Computed values

When V₆C₂N (space group P-31m) is calculated with r²SCAN, the elastic modulus c11 is 466 GPa, the elastic modulus c12 is 186 GPa, the elastic modulus c13 is 166 GPa, the elastic modulus c33 is 489 GPa, the elastic modulus c44 is 151 GPa and the elastic modulus c15 is 24.0 GPa.

When Ni2SbTe (space group P-6m2) is calculated with r²SCAN, the 3d-projected local density of states at the Fermi level per eV per nickel atom is 0.65, the 5s-projected local density of states at the Fermi level per eV per antimony atom is 0.12, the 5p-projected local density of states at the Fermi level per eV per antimony atom is 0.37, the 5s-projected local density of states at the Fermi level per eV per tellurium atom is 0.062 and the 5p-projected local density of states at the Fermi level per eV per tellurium atom is 0.39.

When W3Mo (space group Cm) is calculated with r²SCAN, the elastic modulus c44 is 142 GPa, the elastic modulus c55 is 139 GPa, the elastic modulus c66 is 174 GPa, the elastic modulus c15 is 0.1 GPa, the elastic modulus c25 is -0.2 GPa and the elastic modulus c35 is -0.1 GPa.

When Ru₂Si (space group C2/m) is calculated with r²SCAN, the unscreened Drude plasma energy is 4.15 eV, the lowest principal unscreened plasma frequency is 2.39 eV, the absorptance averaged over the solar spectrum in the opaque limit is 38 %, the visible light transmittance of a 10 nm film is 12 %, the width of the hyperbolic region is 0.00 eV and the mean ε2 over 800–2500 nm (interband only, no Drude term) is 44.

We ran r2SCAN+rVV10 on a SnO (001)/Bi₂Al₄O₉ (010) stack and found that its ideal work of separation is 0.162 J/m^2, its shortest nearest-neighbor distance across the interface is 3.58 Å and its interfacial dipole is -0.0257 eV.

We ran r2SCAN+rVV10 on C₁₀H₉Mo₂N₃O₈ (space group P-1) and found that its volume per atom is 10.5 Å^3/atom.

Experiment gives Ca(BH4)2 (phase not stated) a density of 1.069 g/cm³. We ran r²SCAN on alpha-calcium tetrahydroborate (space group Fddd) and found that its density ρ is 1.11 g/cm3.

When Pb₂WO₅ (space group C2/m) is calculated with r²SCAN, the E_hull is 5 meV per atom, the cohesive energy is 5.35 eV per atom, the density ρ is 7.98 g/cm3 and the ΔE_f with SOC is -1.791 eV per atom.

When Ru₂RhNi₂Ti₅ (space group R-3m) is calculated with r²SCAN, the volume per atom is 14.1 Å^3/atom.

We ran r²SCAN on the (112) Ac₂Pd₅Au surface (space group P4/mmm) (remark: on (112), nearest to Ac and Pd) and found that its r2SCAN activation energy for dissociation of adsorbed H₂O is 0.51 eV and its r2SCAN saddle-point energy for H₂O dissociation is -0.45 eV.

When a complex of a vacancy on the sulfur sublattice and a hydrogen interstitial in 2H-moly disulfide (space group P6₃/mmc) is calculated with r²SCAN, the binding energy of the complex (positive means attraction) for (V_S–Hᵢ)• formed from V_S× + Hᵢ• is 1.28 eV, the binding energy of the complex (positive means attraction) for (V_S–Hᵢ)× formed from V_S′ + Hᵢ• is 1.92 eV and the binding energy of the complex (positive means attraction) for (V_S–Hᵢ)′ formed from V_S′ + Hᵢ× is 2.08 eV.

When Hf₅Al₁₁ (space group P4mm) is calculated with r²SCAN, the ε_2 at 0.5 eV excluding the intraband (Drude) term is 63, the ε_2 at 0.75 eV excluding the intraband (Drude) term is 47, the ε_2 at 1 eV excluding the intraband (Drude) term is 36, the ε_2 at 1.25 eV excluding the intraband (Drude) term is 32, the ε_2 at 1.5 eV excluding the intraband (Drude) term is 30 and the ε_2 at 2 eV excluding the intraband (Drude) term is 27.

We ran GGA-PBEsol on Cu₇NiAl₈S₁₆ (space group P-4m2) (remark: the magnetic order is undecided) and found that its total magnetic moment per atom is 0.03 Bohr magnetons per atom.

When CaAg2V4O12 (space group P4/nbm) (at 600 K) is calculated with r²SCAN, the heat-carrier mean free path (median) is 2.8 nm, the median speed of heat-carrying phonons is 2.1 km s⁻¹ and the τ_median of heat-conducting phonons is 1.8 ps.

When Ti₅VC₆ (space group P-3m1) is calculated with GGA-PBEsol, the lowest optical-branch frequency at the BZ center (negative for an imaginary mode) is 125.7 cm^-1, the phonon-limited basal-plane resistivity at 300 K is 36.92 μΩ-cm, the c-axis electron-phonon resistivity at 300 K is 34.72 μΩ-cm, the electron-phonon coupling strength λ is 0.415 and the 300 K electron mean free path is 6.723 nm.

We ran r²SCAN on the (11-20) MoPd₂ surface (space group R-3m) (11.0 Å film) and found that its average nearest-neighbour interatomic distance is 2.601 Å, its z_max − z_min of the slab's atomic positions is 9.695 Å and its shortest nearest-neighbor distance is 2.404 Å.

When Fr₃LaNb₂O₈ (space group P-3m1) is calculated with r²SCAN, the absolute value of the nuclear quadrupole coupling constant of niobium is 2.31 MHz and the position of the highest-frequency peak in the niobium NQR spectrum is 0.385 MHz.

We ran r2SCAN+rVV10 on R-3m PdCoO2(01-12) on Cmcm ScSi(010) and found that its ideal work of separation is 2.37 J/m^2, its shortest nearest-neighbor distance across the interface is 1.93 Å and its Φ(film) − Φ(substrate) is 2.42 eV.

When the (411) surface of PtAg8 (space group I4/mmm) is calculated with r²SCAN, the surface energy γ is 1.09 J/m^2.

We ran OFR2 on C4H6N2Te2Ge (space group Pmmn) (at 3 GPa) and found that its calculated bandgap energy is 2.08 eV.

We ran r2SCAN+rVV10 on C₁₂H₃₂Cl₂MgN₄O₆ (space group P-1) and found that its shear elastic modulus is 5.5 GPa, its modulus of elasticity in tension is 14.5 GPa, its Poisson's ratio ν is 0.33, its density ρ is 1.39 g/cm3, its B is 13.5 GPa and its universal anisotropy index A^U is 4.8.

Experimentally, ZnCr2Se4 (Fd-3m) has a band gap of 1.3 eV (295 K, optical). We ran r2SCAN+DMFT at 600 K, paramagnetic on spinel ZnCr₂Se₄ (on the r2SCAN structure) and found that its calculated bandgap energy is 1.40 eV.

When Tl₂Mn₃Cl₈ (space group C2/m) is calculated with r2SCAN+U+rVV10, the √⟨u_a²⟩ of Cl at 298 K is 0.165 Å, the r.m.s. amplitude of vibration of chlorine parallel to the b axis at 298 K is 0.156 Å and the rms thermal displacement of Cl atoms parallel to c at 298 K is 0.156 Å.

We ran GGA-PBEsol on Ni3Pt (space group I4/mmm) and found that its electrical resistivity at 300 K is 3.7 μΩ-cm.